PuPt2 (Fd-3m) by DFT (r2SCAN) → energy above the hull (EAH) 0.0 meV/atom, cohesive energy Ec 5.89 eV atom⁻¹, N(EF) 0.90 per eV per atom, band-structure Sommerfeld coefficient γ_band 6.33 mJ/(mol K²), ρ 18.43 g cm⁻³, ΔEf with SOC -1.007 eV atom⁻¹ [measured: formation enthalpy = -190 kJ/mol (298 K, Knudsen effusion mass spectrometry)]
Mg5AgAu6 (Immm) by DFT (r2SCAN) → energy above the hull (EAH) 3 meV/atom, cohesive energy Ec 3.19 eV atom⁻¹, N(EF) 0.26 per eV per atom, band-structure Sommerfeld coefficient γ_band 7.4 mJ/(mol K²), ρ 11.19 g cm⁻³, ΔEf with SOC -0.527 eV atom⁻¹
Cu3Au-type Ni3In by PBEsol+DMFT → γ 27.004 mJ/(mol K²) [measured: Ni3In (P63/mmc): Sommerfeld coefficient = 51.6 mJ/(mol K²) (with the phonons' share taken from Ni₃Sn, at a low temperature, from the heat capacity, on a sintered polycrystal)]
Bi3NF6 (Pbcm) by DFT (r2SCAN) → phonon entropy at 50 K 42 J/(mol K), phonon entropy at 100 K 113 J/(mol K), phonon entropy at 200 K 231 J/(mol K), phonon entropy at 298 K 316 J/(mol K), phonon entropy at 600 K 479 J/(mol K), phonon entropy at 1000 K 604 J/(mol K)